DFT results

AgAlS₂O₈ (110) (C2/m), outermost layer half a plane of O, subsurface S, half a plane of O and 2 O, from the bulk band edges by r²SCAN → conduction band minimum below the vacuum level 5.0 eV
Ge4SeS3 (P-1), Ge 3d5/2 core level by HSE06 → E_B measured from E_VBM 29.33 eV
Pd₆Y₂P₃ (P6̄2m) by r²SCAN → Y 4d electron count per atom (filled states) 2.0, Y 4d-band center vs. E_F (occupied states) -3.18 eV, Pd 4d electron count per atom (filled states) 9.2, Pd 4d-band center vs. E_F (occupied states) -3.69 eV, P 3p electron count per atom (filled states) 3.7, P 3p-band center vs. E_F (occupied states) -4.75 eV
CuFe₂Zr (R3m) by r²SCAN → enthalpy of formation -0.1 eV atom⁻¹
Sr2ZnWO6 (P21/c) by r²SCAN → average longitudinal optical (LO) phonon energy 67 meV
BaCrF4 (I4/mcm) by r2SCAN+U → magnetic moment 0.7 Bohr magnetons per atom
CaCsICl₂ (P4/mmm) by r2SCAN shifted to the HSE06 gap + spin-orbit coupling → n_o(589 nm) 1.74, refractive index along the c axis at 589 nm 1.77
C4H10Cl4NbS2 (P21) by r2SCAN+rVV10 → formation energy relative to the convex hull 35 meV per atom, E_coh 3.97 eV atom⁻¹, mass per unit volume 2.05 g/cm3
VHf₅Si₄ (P4/m) by r²SCAN → N(E_F) including spin-orbit coupling 0.39 per eV per atom, cohesive energy including spin-orbit coupling 6.14 eV atom⁻¹
ZnMgS₂ (R3̄m) by r2SCAN+D3(BJ) → computed bandgap energy 2.4 eV
beta-tellurium dioxide, Cl incorporated on the O sublattice, site 8c at 0.21 0.08 0.67 by HSE06 → (+1/−1) defect level above the top of the valence band 2.76 eV, (+1/−1) defect level below the bottom of the conduction band 0.53 eV
PdMoTiZr (F4̄3m), on the lattice of ZrTiMoCu by r²SCAN → average distance from each atom to its closest neighbor 2.773 Å, avg. NN distance at the Pd site (8 neighbors) 2.773 Å
SnO (tin monoxide) (P2₁3) by r²SCAN → shear modulus μ 21 GPa, Young's modulus of elasticity 54 GPa
CrRb₂F₆ (I4/mmm) by r²SCAN → average volume per atom 17 Å^3/atom [expt.: CrRb2F6 (Fm-3m): volume = 17.20 Å³/atom (diffraction)]
Ba2In6Sn3 (P-62m) by r²SCAN (remark: elastically unstable) → elastic modulus c11 33.5 GPa, elastic modulus c12 42.4 GPa, elastic modulus c13 28.6 GPa, elastic modulus c33 49.2 GPa, elastic modulus c44 -1.3 GPa
HgMg₃SSe₃ (Amm2) by LAK → electron effective mass m* 0.19 m_e
Tl2CS3 (C2/c) by r2SCAN + spin-orbit coupling → thermoelectric power of the undoped crystal at 900 K -290 uV/K
InPd₅Sb (P4/mmm) by PBEsol → lowest zone-center optical phonon frequency (negative if imaginary) 95.74 cm-1, ρ_ph(300 K) in the ab plane 15.12 μΩ-cm, phonon-limited resistivity along the c axis at room temperature 10.59 μΩ-cm, EPC constant λ 0.126, mean free path of electrons at room temperature 26.54 nm
PuK₈O₆ (R3̄) by r2SCAN+rVV10 → electron population outside the atomic regions per formula unit 0.62
CaAl₂O₄ (monocalcium aluminate) (P2₁/m), at 600 K by r²SCAN → frequency at which the normalised accumulated lattice thermal conductivity reaches 50% 123 cm-1, frequency at which the normalised accumulated lattice thermal conductivity reaches 90% 432 cm-1
Au2Zn2Sn (I4/mmm), 119Sn Mössbauer spectrum by r²SCAN → δ_IS (Sn, rel. to CaSnO₃ or SnO₂) 2.78 mm/s, Sn Mössbauer ΔE_Q -0.22 mm/s, EFG V_zz (Sn) 2.68 ×10²¹ V/m², tin electric field gradient (EFG) asymmetry parameter 0.00
Rh₂Te₂IBr (Cm) by r2SCAN+rVV10 → maximum phonon wavenumber 237 cm-1, highest LO phonon frequency at Γ 235 cm-1, average phonon frequency 138 cm-1, Debye temperature from the mean lattice vibrational frequency 265 K, max. phononic bandgap width 36 cm-1, phonon zero-point energy E_ZP 25.7 meV per atom
CaMn(CO3)2 (R-3) by r2SCAN+U shifted to the HSE06 gap → static refractive index n(0) 1.69, electronic part of the relative permittivity (ε_el) 2.84, refractive index at a wavelength of 589 nm 1.70, birefringence in the long-wavelength limit 0.184, birefringence Δn at 589 nm 0.194, Abbe number 54 [expt.: refractive index = 1.727 (kutnohorite, at 589 nm, in the basal plane), size of the birefringence = 0.19 (kutnahorite, at 589 nm)]
Sr2NiRh2 (Cmce) by r²SCAN → N(E_F) 0.50 per eV per atom
RbCO (I4/mmm) by r2SCAN shifted to the HSE06 gap → direct absorption onset at α = 1 μm⁻¹ 4.65 eV, computed optical absorption onset relative to E_g 1.14 eV, direct absorption onset at α = 10 μm⁻¹ 5.51 eV, direct optical absorption coefficient α at λ = 589 nm 0.00 per μm, ideal PCE at 0.5 μm absorber thickness (direct transitions only) 0.2 %
AlB₂N₃ (Cmc2₁), +2% biaxial strain in the (001) plane by HSE06 → computed E_g (direct) 5.723 eV
PtGeS (Pca2₁) by r2SCAN + spin-orbit coupling (remark: The undoped crystal's own electrons and holes change the coefficient by 10 μV/K or more up to 10¹⁸ per cm³ at 900 K, and the second set's often at heavier doping and lower temperature too. Those values hang on the gap, and on giving electrons and holes the same relaxation time. r2SCAN usually makes a gap too narrow. HSE06 gives these bands a gap of 1.39 eV) → electrical conductivity per relaxation time σ/τ of the undoped material at 600 K 0.00036 ×10¹⁸ per Ω m s, electrical conductivity per relaxation time σ/τ of the undoped material at 900 K 0.021 ×10¹⁸ per Ω m s
TiZrGe (P6̄2m) by r²SCAN → small-sphere absorption in water over the 400–700 nm range 15 μm²/μm³, small-sphere absorption in water over the 700–1350 nm range 3.9 μm²/μm³
Ag3SbO4 (P4122) by r2SCAN shifted to the HSE06 gap → computed optical absorption onset relative to E_g 0.51 eV, direct absorption onset at α = 10 μm⁻¹ 2.75 eV, direct optical absorption coefficient α at λ = 589 nm 4.7 per μm, ideal PCE at 0.5 μm absorber thickness (direct transitions only) 18.3 %
L21 InCu₂Er by r²SCAN → absorptive part of the interband relative permittivity at 0.5 eV 17, absorptive part of the interband relative permittivity at 0.75 eV 15, absorptive part of the interband relative permittivity at 1 eV 26, absorptive part of the interband relative permittivity at 1.25 eV 24, absorptive part of the interband relative permittivity at 1.5 eV 20, absorptive part of the interband relative permittivity at 2 eV 16
La₅Te₇ (C2/m) by r2SCAN+rVV10 → mass per unit volume 6.02 g/cm3, energy above the convex hull of competing phases 42 meV per atom, E_coh 5.06 eV atom⁻¹, density of states at the Fermi level 0.17 per eV per atom
Sr₄NF₅ (Immm) by r²SCAN → rms vibrational amplitude of F in the a direction at 298 K 0.103 Å, RMS atomic displacement (F, b axis, 298 K) 0.119 Å, F c-axis RMS displacement at 298 K 0.132 Å